Simulation summary

compound & symmetry & system & theory & remark & result & observed \\
\hline
rhombohedral LiPt3Sn2 intermetallic & R-3m & - & r2SCAN & - & average volume per atom 17.7 Å³/atom & - \\
hexagonal YMgPd intermetallic & P-62m & non-spin-polarized & r2SCAN & - & mass density 5.62 g/cm³; energy of cohesion 4.00 eV atom⁻¹; density of states at the Fermi level 0.787 per eV per atom & - \\
rhombohedral RbSbTe2 & R-3m & - & r²SCAN+rVV10 & - & average volume per atom 36.8 Å³/atom & - \\
rhombohedral indium oxide & - & - & PBE & doubtful & hole eff. mass (directional harmonic avg.) 1.666 mₑ & - \\
rhombohedral Li5NbAl2 intermetallic & R-3m & - & r2SCAN & - & average volume per atom 15.7 Å³/atom & - \\
cubic Ra2ScSbO6 & Fm-3m & - & r2SCAN & - & E_form -2.85 eV atom⁻¹ & - \\
tetragonal ordered Ga0.75Al0.25P & P-4m2 & - & LDA & - & average volume per atom 20.1 Å³/atom & - \\
B2 ruthenium aluminide & Pm-3m & - & r2SCAN & - & average volume per atom 13.3 Å³/atom & volume = 13.39 Å³/atom (diffraction) \\
orthorhombic lithium magnesium technetium nitride LiMg2TcN4 & Pmn21 & start: r²SCAN & GW (G0W0 from r²SCAN) & - & calculated band gap 3.74 eV & - \\
In4Sn & P3m1 & - & r²SCAN+rVV10 & - & solar absorptivity of a planar surface 9 %; −ε_1/ε_2 at 633 nm 2.86; reflectance (633 nm) 91 %; visible light transmittance of a film 10 nm thick 13 %; reflectance difference between polarizations at 633 nm 1 points; mean imaginary relative permittivity ε″ due to interband transitions in the 800–2500 nm range 91.7 & - \\
YGaF6 & R-3 & - & HSE06 & - & calculated lowest direct bandgap 9.37 eV & - \\
K2HgSnTe4 & I-42m & - & DD-r²SCANH with spin-orbit coupling & - & calculated band gap 1.10 eV & - \\